## CaFeInO4 (calcium iron indium oxide) in Cmcm
r2SCAN+U results
convex hull distance ΔE_hull: 128 meV/atom
density: 4.65 g/cm3

## KLuMnS3 in Cmcm
r²SCAN results
convex hull distance ΔE_hull: 32 meV/atom
E_coh per atom: 4.64 eV per atom
density: 4.16 g/cm3

## Sr2GeTe4 in P21/m
r2SCAN+rVV10 results
convex hull distance ΔE_hull: 73 meV/atom
E_coh per atom: 3.68 eV per atom
density: 5.17 g/cm3
spin-orbit-corrected formation energy per atom: -1.108 eV per atom

## Cs2TlYCl6 (cesium thallium yttrium chloride) in P21/c
r2SCAN+rVV10 results
convex hull distance ΔE_hull: 16 meV/atom
E_coh per atom: 3.93 eV per atom
density: 3.71 g/cm3
spin-orbit-corrected formation energy per atom: -2.296 eV per atom

## Ba2SrAg in P212121
r²SCAN results
convex hull distance ΔE_hull: 14 meV/atom
E_coh per atom: 2.32 eV per atom
density: 4.05 g/cm3

## RbNiRhCl6 (rubidium nickel rhodium chloride) in P312
r2SCAN+U+rVV10 results
convex hull distance ΔE_hull: 37 meV/atom
density: 3.19 g/cm3

## KLi2CeCl6 (potassium lithium cerium chloride) in R3
r2SCAN+U results
convex hull distance ΔE_hull: 53 meV/atom
density: 2.67 g/cm3

## CsV2P5O16 in Pc
r2SCAN+U results
convex hull distance ΔE_hull: 0.0 meV/atom
density: 3.14 g/cm3

## CsHg2Br (cesium mercury bromide) in P21/m
r2SCAN+rVV10 results
convex hull distance ΔE_hull: 153 meV/atom
E_coh per atom: 1.81 eV per atom
density: 6.85 g/cm3
spin-orbit-corrected formation energy per atom: -0.845 eV per atom

## InS2BrO8 in C2/m
r²SCAN results
convex hull distance ΔE_hull: 48 meV/atom
E_coh per atom: 3.97 eV per atom
density: 3.26 g/cm3

## MgW2O6 in Pmn21
r2SCAN+U results
remark: One compound that might be among its lowest competing phases, W8O21 (from the Materials Project, space group Pbam, with 116 atoms in its primitive cell), went uncalculated, so the energy above the hull may be too low
convex hull distance ΔE_hull: 133 meV/atom

## Pr2NiCoO6 (praseodymium nickel cobalt oxide) in R-3
r2SCAN+U results
remark: 4f levels left out
convex hull distance ΔE_hull: 0.0 meV/atom
density: 7.30 g/cm3
total mag. moment w/o 4f contribution: 3 μB per formula unit

## KCuFeBr5 (potassium copper iron bromide) in P1
r2SCAN+U+rVV10 results
convex hull distance ΔE_hull: 59 meV/atom
density: 4.01 g/cm3

## C28H22Cl2N2 in P-1
r2SCAN+rVV10 results
convex hull distance ΔE_hull: 204 meV/atom
E_coh per atom: 5.21 eV per atom
density: 1.45 g/cm3

## Cu17Mg7O24 (copper magnesium oxide) in Pmm2
r²SCAN results
convex hull distance ΔE_hull: 45 meV/atom
E_coh per atom: 4.42 eV per atom
density: 5.67 g/cm3

## Hg2ZnCl6 (mercury zinc chloride) in C2/c
r2SCAN+rVV10 results
convex hull distance ΔE_hull: 43 meV/atom
E_coh per atom: 2.22 eV per atom
density: 4.75 g/cm3
spin-orbit-corrected formation energy per atom: -0.990 eV per atom

## C4H5ClN2O4 in P21/c
r2SCAN+rVV10 results
convex hull distance ΔE_hull: 763 meV/atom
E_coh per atom: 4.12 eV per atom
density: 1.91 g/cm3

## Zr3IBr7 in P3m1
r2SCAN+rVV10 results
convex hull distance ΔE_hull: 0.0 meV/atom
E_coh per atom: 4.23 eV per atom
density: 4.81 g/cm3
spin-orbit-corrected formation energy per atom: -1.516 eV per atom

## C16H12B2Mn2O6 in P21/c
r2SCAN+rVV10 results
convex hull distance ΔE_hull: 437 meV/atom
E_coh per atom: 5.24 eV per atom
density: 1.78 g/cm3

## CaAg4F6 (calcium silver fluoride) in P1
r²SCAN results
convex hull distance ΔE_hull: 52 meV/atom
E_coh per atom: 3.66 eV per atom
density: 6.16 g/cm3

## GdSiO3(OH) in P21/c
r²SCAN results
convex hull distance ΔE_hull: 22 meV/atom
E_coh per atom: 6.11 eV per atom
density: 5.17 g/cm3

## C15H10Cl2O in P-1
r2SCAN+rVV10 results
convex hull distance ΔE_hull: 218 meV/atom
E_coh per atom: 5.23 eV per atom
density: 1.56 g/cm3

## Sc2GeI2 in R-3m
r2SCAN+rVV10 results
convex hull distance ΔE_hull: 0.0 meV/atom
E_coh per atom: 4.34 eV per atom
density: 4.90 g/cm3
spin-orbit-corrected formation energy per atom: -1.246 eV per atom

## Mn3Cr3W2O16 in P1
r2SCAN+U results
convex hull distance ΔE_hull: 100 meV/atom
density: 5.83 g/cm3

## ZnAl2Se4 in I-42m
r²SCAN results
convex hull distance ΔE_hull: 9 meV/atom
E_coh per atom: 3.66 eV per atom
density: 4.30 g/cm3
experimental value: ZnAl2Se4 (I-4): density = 4.37 g/cm³ (direct experimental density, not x-ray)

## BaCaGeS4 in P21/m
r2SCAN+rVV10 results
convex hull distance ΔE_hull: 11 meV/atom
E_coh per atom: 4.64 eV per atom
density: 3.57 g/cm3

## BC9N2Br2Cl5F2 in P-1
r2SCAN+rVV10 results
convex hull distance ΔE_hull: 133 meV/atom
E_coh per atom: 5.00 eV per atom
density: 2.55 g/cm3

## Na2SrPuBr8 in P2/m
r2SCAN+U results
convex hull distance ΔE_hull: 47 meV/atom
density: 4.04 g/cm3

## Li2SrSbH in Cmcm
r²SCAN results
convex hull distance ΔE_hull: 70 meV/atom
E_coh per atom: 2.77 eV per atom
density: 3.72 g/cm3
spin-orbit-corrected formation energy per atom: -0.801 eV per atom

## Cs6AuH3F2 in C2/m
r2SCAN+rVV10 results
convex hull distance ΔE_hull: 54 meV/atom
E_coh per atom: 2.56 eV per atom
density: 4.54 g/cm3
spin-orbit-corrected formation energy per atom: -1.113 eV per atom

## K2PbO2 in P-1
r²SCAN results
convex hull distance ΔE_hull: 0.0 meV/atom
E_coh per atom: 3.45 eV per atom
density: 4.69 g/cm3
spin-orbit-corrected formation energy per atom: -1.380 eV per atom

## SrLaReN4 in P21/m
r²SCAN results
convex hull distance ΔE_hull: 0.0 meV/atom
E_coh per atom: 5.71 eV per atom
density: 6.33 g/cm3
spin-orbit-corrected formation energy per atom: -1.067 eV per atom